Calculated properties

## KMo<sub>3</sub>S<sub>3</sub> in P6<sub>3</sub>/m, #176
DFT-r2SCAN results
DOS at E<sub>F</sub>: 0.007 per eV per atom

## BaMn<sub>2</sub>Sb<sub>2</sub> in I4/mmm, #139
r²SCAN+rVV10 results
maximum integrated spin magnetization within an atomic sphere: 4.12 μB
lab value: ordered moment = 3.83 μB (tetragonal ThCr2Si2-type, single crystal, for Mn, 6 K, single-crystal neutron diffraction)

## Ba<sub>2</sub>B<sub>10</sub>O<sub>17</sub> in P-1, #2
r²SCAN+SOC results
E<sub>g</sub> (r2SCAN+SOC): 6.47 eV

## triclinic magnesium pyrovanadate (001)/tetragonal copper gallium sulfide (110) interface
r²SCAN+rVV10 with HSE06 band edges results
valence band offset (Mg<sub>2</sub>V<sub>2</sub>O<sub>7</sub> relative to CuGaS<sub>2</sub>): -2.99 eV
conduction band offset (Mg<sub>2</sub>V<sub>2</sub>O<sub>7</sub> relative to CuGaS<sub>2</sub>): -0.951 eV

## Cs2PaAt6 in Fm-3m
r²SCAN+rVV10 results
⟨V<sub>Bader</sub>⟩(Cs): 43.4 Å³
⟨V<sub>Bader</sub>⟩(Pa): 23.2 Å³
⟨V<sub>Bader</sub>⟩(At): 56.4 Å³

## silicon carbide (100) (F-43m) covered by hexagonal cadmium selenide (10-10), lattice match 2
r²SCAN+rVV10 results
shortest nearest-neighbor distance across the interface: 2.05 Å
interface dipole (ID): -1.54 eV

## C14 GdRu<sub>2</sub>
DFT-r2SCAN results
plasma frequency ω<sub>p</sub>: 3.80 eV
v<sub>F</sub>,rms: 3.23 ×10⁵ m/s
product of resistivity and mean free path: 11.7 ×10⁻¹⁶ Ω m²
lowest free-carrier plasma energy: 3.71 eV
maximum Drude plasma frequency: 3.85 eV
resistivity–mean free path product along the best axis: 11.6 ×10⁻¹⁶ Ω m²

## BiMnGeO<sub>5</sub> in C2/c, #15
r²SCAN+U results
m<sub>h</sub>* along b: 5.2 m0
m<sub>h</sub>* (17° from c*): 6.8 m0
effective mass of holes at 17° to the a-axis: 14 m0

## Ag<sub>2</sub>Zn(CO<sub>3</sub>)<sub>2</sub> in R-3, #148, 300 K
DFT-r2SCAN results
upper cut-off frequency enclosing 50% of the integrated spectral thermal conductivity κ(ω): 46 1/cm
upper cut-off frequency enclosing 90% of the integrated spectral thermal conductivity κ(ω): 191 1/cm

## Li<sub>2</sub>Hg(HF<sub>2</sub>)F<sub>4</sub> in C2/m, #12
DFT-r2SCAN results
CBM effective mass: 8.20 m0

## Ba3Al3NbSi2O14 in P321
Slack's formula on r²SCAN's elastic constants results
κ<sub>L</sub> (Slack, 300 K): 4.6 W m-1 K-1

## Ba<sub>5</sub>TeSe<sub>4</sub> in Immm, #71, valence-band holes
r²SCAN+SOC results
thermopower at 600 K for a doping level of 1e+18 cm⁻³: 636 μV K⁻¹
thermopower at 600 K for a doping level of 1e+19 cm⁻³: 440 μV K⁻¹
thermopower at 600 K for a doping level of 1e+20 cm⁻³: 253 μV K⁻¹
thermopower at 600 K for a doping level of 1e+21 cm⁻³: 99 μV K⁻¹

## lithium borofluoride (LiBF<sub>4</sub>) in P3<sub>1</sub>21, #152, electrons in the conduction band
r²SCAN+SOC results
thermopower at room temperature for a doping level of 1e+18 cm⁻³: -449 μV K⁻¹
thermopower at room temperature for a doping level of 1e+19 cm⁻³: -255 μV K⁻¹
thermopower at room temperature for a doping level of 1e+20 cm⁻³: -93 μV K⁻¹
thermopower at room temperature for a doping level of 1e+21 cm⁻³: -21 μV K⁻¹

## NbWSe<sub>2</sub>Te<sub>2</sub> in P3m1, #156
DFT-r2SCAN results
average DOS within approximately ±0.2 eV of the Fermi level: 0.524 states/eV per atom

## Mg<sub>5</sub>Zn in Amm2, #38, +3% biaxial strain parallel to (100)
DFT-HSE06 results
calculated VBM–CBM gap: 0.0 eV

## Zn<sub>2</sub>SnGeP<sub>4</sub> in I-4, #82, 600 K
DFT-r2SCAN results
median free path of the heat carriers: 180 nm
median phonon group velocity (heat-carrying modes): 2.9 km s⁻¹
median lifetime of the phonons responsible for heat conduction: 52 ps

## wurtzite beryllium telluride
DFT-r2SCAN results
maximum thickness-mode coupling k_t² for longitudinal bulk acoustic waves: 1.3 %
highest longitudinal piezoelectric charge constant: 3.0 pC/N
maximum longitudinal piezoelectric stress coefficient: 0.37 C/m2
maximum effective transverse piezoelectric coefficient e<sub>31</sub>,f: 0.21 C/m2
maximum longitudinal piezoelectric voltage coefficient: 40.2 mV m/N
largest ratio of the squared effective piezoelectric coefficient e<sub>31</sub>,f to the absolute permittivity: 0.6 GPa

## TlMgF<sub>5</sub> in C2/c, #15
r²SCAN shifted to the HSE06 gap results
zero-frequency electronic refractive index: 1.51
optical dielectric constant: 2.29
n at 589 nm: 1.53
optical anisotropy Δn in the long-wavelength limit: 0.041
optical anisotropy Δn (589 nm): 0.044
Abbe number (ν<sub>d</sub>): 49

## SrGd2PdO5 in P4/mbm
DFT-r2SCAN results
V<sub>zz</sub>(Sr): -2.76 ×10²¹ V/m²
asymmetry parameter of the electric field gradient at Sr: 0.00
magnitude of e²qQ/h at the Sr site: 20.4 MHz
highest zero-field quadrupole resonance frequency of the Sr nuclei: 3.39 MHz
V<sub>zz</sub>(Gd): 8.34 ×10²¹ V/m²
asymmetry parameter of the electric field gradient at Gd: 0.60

## La<sub>4</sub>AgAl in P2<sub>1</sub>/m, #11
DFT-r2SCAN results
cell volume per atom: 31 Å^3/atom

## K4In2Si8O21 in P21/c
DFT-HSE06 results
calculated VBM–CBM gap: 5.7 eV

## lutetium sesquioxide (Lu<sub>2</sub>O<sub>3</sub>) in R-3c, #167, electrons in the conduction band
r²SCAN+SOC results
thermopower at 900 K for a doping level of 1e+18 cm⁻³: -526 μV K⁻¹
thermopower at 900 K for a doping level of 1e+19 cm⁻³: -330 μV K⁻¹
thermopower at 900 K for a doping level of 1e+20 cm⁻³: -150 μV K⁻¹

## HfZr<sub>2</sub>Au<sub>4</sub>Sn<sub>4</sub> in I-42m, #121
DFT-r2SCAN results
bandgap pressure coefficient α<sub>P</sub>: 8.8 meV/GPa
calculated band gap volume deformation potential: -0.92 eV
calculated a<sub>V</sub> (lowest direct gap): -1.13 eV
inverse volume compressibility: 104 GPa

## PbSn<sub>2</sub>As<sub>2</sub> in R-3m, #166
r²SCAN+rVV10 results
band center ε_5p − E<sub>F</sub> of occupied Sn states: -3.92 eV
4s-projected electron count per As site in the occupied bands: 1.6
band center ε_4s − E<sub>F</sub> of occupied As states: -11.04 eV
4p-projected electron count per As site in the occupied bands: 3.6
band center ε_4p − E<sub>F</sub> of occupied As states: -3.30 eV

## RbAlCrF<sub>6</sub> in Imma, #74
r²SCAN+U results
4p-projected electron count per Rb site in the occupied bands: 6.0
DOS-weighted average of E − E<sub>VBM</sub> over occupied Rb 4p states: -11.56 eV
3p-projected electron count per Al site in the occupied bands: 0.5
DOS-weighted average of E − E<sub>VBM</sub> over occupied Al 3p states: -7.96 eV
3d-projected electron count per Cr site in the occupied bands: 4.3
DOS-weighted average of E − E<sub>VBM</sub> over occupied Cr 3d states: -1.76 eV

## Ag<sub>3</sub>SbO<sub>4</sub> in C2/c, #15
DFT-HSE06 results
calculated direct band gap: 1.063 eV

## MnHfTe<sub>4</sub> in P2/m, #10
r²SCAN+rVV10 results
volume magnetization μ<sub>0M</sub>: 0.22 T
spin polarization at E<sub>F</sub>: 65 %

## Sc<sub>3</sub>InYN<sub>5</sub> in Imm2, #44
TASK results
hole eff. mass (directional harmonic avg.): 0.475 m0

## C<sub>14</sub>H<sub>8</sub>Cl<sub>4</sub>K<sub>2</sub>O<sub>5</sub> in C2/c, #15
r²SCAN+SOC results
spin-orbit-induced spin splitting in the valence band: 0.00 meV
spin-splitting parameter α of the valence band: 0.00 eV Å
magnitude of the conduction-band spin splitting: 0.00 meV
coefficient α of the linear-in-k spin splitting in the conduction band: 0.00 eV Å

## Y2Cu3Zn4 in Fmmm
DFT-r2SCAN results
CIE L*: 87
CIE 1976 a* coordinate: 0.00
CIELAB b* (+ yellow, − blue): 1
C* (CIELAB color): 1

## cubic scandium sesquioxide, magnesium on the scandium site (Mg<sub>Sc</sub>)
DFT-HSE06 results
remark: the host may rearrange around Mg_Sc(+1)
donor level (+/0) above E<sub>v</sub>: 0.51 eV
donor level (+/0) below E<sub>c</sub>: 5.19 eV

## Y<sub>3</sub>WO<sub>7</sub> in Cmcm, #63
r²SCAN+U results
density ρ: 6.50 g/cm³
decomposition energy (negative if stable): 15 meV/atom